compound & space group & system & method & remark & result & experiment \\
\hline
tetragonal AlSr$_3$O$_4$F & I4/mcm, tetragonal & mobile electrons & r2SCAN + spin-orbit coupling & - & highest power factor over relaxation time (300 K) 3.7 ×10¹⁰ W/(m K² s); highest power factor over relaxation time (600 K) 10 ×10¹⁰ W/(m K² s); highest power factor over relaxation time (900 K) 15 ×10¹⁰ W/(m K² s) & - \\
HgIn (11$\bar{2}$0) contact on YPO$_4$ (100) & - & - & r2SCAN+rVV10 with HSE06 band edges & this method failed a lab check: a barrier's change between two metals on one substrate & electron barrier 3.15 eV; hole barrier 4.72 eV & - \\
monoclinic AlRb$_2$CsS$_3$ & C2/m, monoclinic & - & r2SCAN+rVV10 & - & distance to the next valence band 0.01 eV & - \\
hexagonal AlInNb$_4$C$_2$ & P$\bar{6}$m2, hexagonal & - & DFT-r2SCAN & - & superconducting gap 0.082 meV; London penetration depth 54 nm; coherence length 890 nm; Sommerfeld coefficient with phonon enhancement 12 mJ/(K² mol of formula units); states of both spins at Fermi level 0.45 per eV per atom; plasma energy 4.3 eV & - \\
rhombohedral WV$_3$ & R$\bar{3}$m, rhombohedral & (24$\bar{6}$1) facet & DFT-PBEsol & - & surface energy 3.22 J/m2 & - \\
triclinic barium hexafluoroantimonate (BaSb$_2$F$_{12}$) & P$\bar{1}$, triclinic & - & r2SCAN + spin-orbit coupling & - & valence spin splitting 0.00 meV; valence spin splitting coefficient α 0.00 eV Å; conduction spin splitting 0.00 meV; conduction spin splitting coefficient α 0.00 eV Å & - \\
tetragonal AlRuMnV & P4mm, tetragonal & - & DFT-r2SCAN & - & field gradient Vzz (V) 0.35 ×10²¹ V/m²; field gradient's asymmetry (V) 0.00; quadrupole coupling size (V) 0.435 MHz; highest NQR line (V) 0.093 MHz; field gradient Vzz (Mn) -0.53 ×10²¹ V/m²; field gradient's asymmetry (Mn) 0.00 & - \\
orthorhombic In$_2$CoMg & Cmcm, orthorhombic & - & DFT-r2SCAN & - & nearest neighbours (Co–In) 2.64 Å; nearest neighbours (Mg–Co) 2.74 Å & - \\
Sc6Sb5Te & C2/m & - & r2SCAN+rVV10 & - & states at Fermi level with spin-orbit coupling 0.23 per eV per atom & - \\
ordoñezite (zinc antimonate) & - & - & DFT-r2SCAN & - & bulk over shear modulus 2.04; longitudinal sound speed 7.02 km/s; transverse sound speed 3.82 km/s; mean sound speed 4.26 km/s; Debye temperature 565 K; minimum lattice thermal conductivity 1.6 W/(m K) & Debye temperature = 539 K (tetragonal trirutile, ceramic, calorimetric, heat capacity) \\
monoclinic Sn$_3$AlBa$_3$ & C2/m, monoclinic & Mössbauer hyperfine parameters of 119Sn & DFT-r2SCAN & - & mean isomer shift against CaSnO3 or SnO2 2.03 mm/s & - \\
monoclinic In$_2$Ba$_3$ & C2/c, monoclinic & - & DFT-r2SCAN & - & electrons per atom (filled shells, Ba 5p) 6.0; band centre from the Fermi level (filled shells, Ba 5p) -14.29 eV; electrons per atom (filled shells, In 5s) 1.5; band centre from the Fermi level (filled shells, In 5s) -4.91 eV; electrons per atom (filled shells, In 5p) 3.1; band centre from the Fermi level (filled shells, In 5p) -0.91 eV & - \\
orthorhombic magnesium telluride (MgTe) & Pmmn, orthorhombic & at a temperature of 300 K & r2SCAN+rVV10 & - & median free path (heat carriers) 19 nm; median speed (heat carriers) 1.4 km/s; median lifetime (heat carriers) 15 ps & - \\
Nb2RuZn3 & P63/mmc & - & DFT-r2SCAN & - & elastic constant (C11) 269 GPa; elastic constant (C12) 154 GPa; elastic constant (C13) 115 GPa; elastic constant (C33) 282 GPa; elastic constant (C44) 96.2 GPa & - \\
orthorhombic ordered CoSb$_{0.75}$As$_{0.25}$ & Pmm2, orthorhombic & - & DFT-r2SCAN & - & density 8.78 g/cm³ & - \\
PtCuGe2 & Pnnm & - & r2SCAN+rVV10 & - & bulk modulus 148 GPa & - \\
Hf6Co16Si7 & Fm-3m & (100) surface, ending in 4 Co over Hf & DFT-r2SCAN & - & work function 4.06 eV & - \\
tetragonal GaIrRhZr & I$\bar{4}$m2, tetragonal & Mössbauer hyperfine parameters of 193Ir & DFT-r2SCAN & - & isomer shift against Ir metal (Ir) 0.23 mm/s & - \\
tetragonal ZnNaAs & P4/nmm, tetragonal & - & DFT-r2SCAN & - & mean Bader charge (Na) 0.83 e; mean Bader charge (Zn) 0.49 e; mean Bader charge (As) -1.32 e & - \\
rhombohedral AgRuF$_6$ & R$\bar{3}$, rhombohedral & - & DFT-PBEsol & - & volume 14.7 Å³/atom & - \\
orthorhombic cesium tetrachlorocuprate (Cs$_2$CuCl$_4$) & Pnma, orthorhombic & - & DFT (LDA) & - & calculated least direct gap 0.28 eV & - \\
RbLaSe$_2$ (0001)/CuPN$_2$ (100) & - & - & r2SCAN+rVV10 with HSE06 band edges & - & valence offset (film less substrate) 0.938 eV; conduction offset (film less substrate) 0.520 eV & - \\
monoclinic U$_3$Tl$_2$CsS$_8$ & Cm, monoclinic & - & r2SCAN+rVV10 & - & energy above hull 68 meV/atom; cohesive energy 4.84 eV/atom; density 5.57 g/cm³; formation energy with spin-orbit coupling -1.392 eV/atom & - \\
Li (100)/Mg$_2$SiO$_4$ (100) interface & - & - & r2SCAN+rVV10 & - & shortest distance across 1.88 Å; interface dipole 2.00 eV & - \\